First-principles data

Formula & Symmetry & Case & Functional & Result & experimental value \\
\hline
CdTe & - & under 4 GPa pressure & HSE & calculated bandgap energy 1.85 eV & CdTe (F-43m) at ambient pressure: band gap = 1.45 eV (bulk) \\
stolzite (WPbO4) & - & - & a Pourbaix diagram (r2SCAN, with tabulated energies of ions and oxides) & maximum percentage of non-O, non-H atoms lost to dissolution or gas evolution over pH 5 to 9 and potentials of 0.6 to 1 V 0.0 %; V(O-containing solid products)/V(parent) at the parent's least stable point for pH = 5 to 9 and E = 0.6 to 1 V 0.0; worst-case driving force for decomposition in water (5 ≤ pH ≤ 9, 0.6 to 1 V) 0.00 eV atom⁻¹; base-10 logarithm of the highest molal solubility between pH 5 and 9 and between 0.6 and 1 V -7.0 & - \\
B2 MgSc & Pm-3m & - & r²SCAN & formation enthalpy -0.04 eV atom⁻¹ & - \\
Sr2SiSe4 & P21 & - & r2SCAN+rVV10 & crystallographic density D_x 4.45 g/cm3; energy above the convex hull of competing phases -37 meV atom⁻¹; cohesion energy 4.41 eV atom⁻¹ & - \\